Reported measurements

[experimental] Yb2CdS4 (Fd-3m, from susceptibility and specific heat, on a polycrystal): magnetic order = antiferromagnetic
[experimental] VAg(PSe3)2 (C2, on a powder): magnetic order = ferromagnetic